Computed values

- BaZr2As2O in #123: r2SCAN CIELAB lightness 61, CIE 1976 a* coordinate 1, b* -8, chroma (C*_ab) 8
- Sc7MoN8 in Cmmm: PBEsol density ρ 5.02 g/cm3, energy above the lowest-energy combination of other phases 1 meV/atom, D(E_F) 0.19 per eV per atom
- AgNbSe2 in P63/mmc: r2SCAN avg. Bader vol. (Ag) 24.8 Å³, avg. Bader vol. (Nb) 14.4 Å³, avg. Bader vol. (Se) 24.0 Å³
- SbAsTeSe2 in #160: r²SCAN+SOC (remark: The undoped crystal's own electrons and holes change the coefficient by 10 μV/K or more up to 10¹⁹ per cm³ at 600 K and up to 10²⁰ at 900 K, and the second set's often at heavier doping and lower temperature too. Those values hang on the gap, and on giving electrons and holes the same relaxation time. r2SCAN usually makes a gap too narrow. HSE06 gives these bands a gap of 0.32 eV) intrinsic Seebeck coefficient at 300 K -96 uV/K
- Ba2Ge5Si3O18 in #174: an estimate of Ce³⁺'s light (r²SCAN+U ΔSCF and a learned potential's force constants) estimated Ce³⁺ Stokes shift 0.28 eV, estimated spectral width of each of the two luminescence bands of trivalent cerium at 300 K 214 meV
- BaCeAgSe3 in Cmcm: r²SCAN+rVV10 shifted to the HSE06 gap calculated optical absorption onset relative to E_g 0.48 eV, direct absorption edge (α = 10 μm⁻¹) 4.32 eV, α_direct at λ = 589 nm 0.00 per μm, ideal solar cell efficiency η (thickness L = 0.5 μm, direct absorption) 3.6 %
- Ca6Co2Sn7 in #12: r2SCAN average volume per atom 27 A^3/atom
- SnIrS4 in #2: r²SCAN+rVV10 density ρ 5.83 g/cm3, energy above the lowest-energy combination of other phases 85 meV/atom, crystal binding energy relative to isolated atoms 4.34 eV atom⁻¹
- Ba4O3 in #215, (111) plane strained biaxially by +1.2%: MACE-MPA-0 (machine-learned potential) average volume per atom 33 A^3/atom
- TiSi2 in Fddd, H migration by the interstitial mechanism, C54: r2SCAN E_m along [1 1 0] 0.39 eV, upper limit on E_mig for 3D diffusion 0.47 eV
- BiN2F3 in #11, p-type transport: r²SCAN+SOC 300 K Seebeck coefficient when doped to 1e+18 carriers per cubic centimeter 720 uV/K, 300 K Seebeck coefficient when doped to 1e+19 carriers per cubic centimeter 521 uV/K, 300 K Seebeck coefficient when doped to 1e+20 carriers per cubic centimeter 322 uV/K, 300 K Seebeck coefficient when doped to 1e+21 carriers per cubic centimeter 124 uV/K
- NaScCr2O8·2H2O in C2/c: r2SCAN occupation n_1s per H atom 0.3, VBM-referenced center of mass of the occupied H 1s partial DOS -6.89 eV